Task: estimate the r²SCAN+rVV10 result for C₁₈H₁₄HgN₄S₂ (space group P-1).
Answer: calculated lowest direct bandgap including spin-orbit interaction 1.71 eV

Q: What does r²SCAN+rVV10 give for AgCuGa2Te2Se2 (space group C2)?
A: The calculated lowest direct bandgap including spin-orbit interaction is 0.48 eV.

Q: What does r²SCAN+rVV10 give for C₂₆H₃₄I₂N₆Ni (space group P-1)?
A: The calculated lowest direct bandgap including spin-orbit interaction is 2.03 eV.

Q: What does r²SCAN+rVV10 give for Rb2TiI4Br2 (space group C2/m)?
A: The calculated lowest direct bandgap including spin-orbit interaction is 1.07 eV.

Task: estimate the r²SCAN+rVV10 result for LiIn₂PaSe₄ (space group P2/m).
Answer: calculated lowest direct bandgap including spin-orbit interaction 0.60 eV

Q: What does r²SCAN+rVV10 give for CsKLi4Sb2 (space group Pmm2)?
A: The calculated lowest direct bandgap including spin-orbit interaction is 1.10 eV.

Task: estimate the r²SCAN+rVV10 result for Tl3VSe4 (space group I-43m).
Answer: calculated lowest direct bandgap including spin-orbit interaction 1.74 eV

Q: What does r²SCAN+rVV10 give for K₂SnS₄ (space group C2/m)?
A: The calculated lowest direct bandgap including spin-orbit interaction is 2.18 eV.

Task: estimate the r²SCAN+rVV10 result for Sr₂Pb₃SnSe₆ (space group C2/m).
Answer: calculated lowest direct bandgap including spin-orbit interaction 0.74 eV

Q: What does r2SCAN meta-GGA give for Na₁₀CaSn₁₂ (space group I-43m)?
A: The calculated lowest direct bandgap including spin-orbit interaction is 0.95 eV.

Q: What does r2SCAN meta-GGA give for Pb(SeO₃)₂ (space group P2₁/c)?
A: The calculated lowest direct bandgap including spin-orbit interaction is 2.19 eV.

Q: What does r2SCAN meta-GGA give for CsPb₂GaF₈ (space group P-1)?
A: The calculated lowest direct bandgap including spin-orbit interaction is 4.58 eV.

Experimentally, Ca2Pb (Pnma) has a band gap of 0.46 eV (temperature dependence of resistivity).
Q: What does r2SCAN meta-GGA give for dicalcium plumbide (space group Pnma)?
A: The calculated lowest direct bandgap including spin-orbit interaction is 0.19 eV.

Q: What does r2SCAN meta-GGA give for Nb₂Rh₂GaBi (space group I-42d)?
A: The calculated lowest direct bandgap including spin-orbit interaction is 0.64 eV.

Task: estimate the r2SCAN meta-GGA result for BaPt(AsO₄)₂ (space group P-3).
Answer: calculated lowest direct bandgap including spin-orbit interaction 2.87 eV

Q: What does r²SCAN+rVV10 give for ordered Rb₀.₅Na₁.₅TlI₃ (space group C2/m)?
A: The calculated lowest direct bandgap including spin-orbit interaction is 3.08 eV.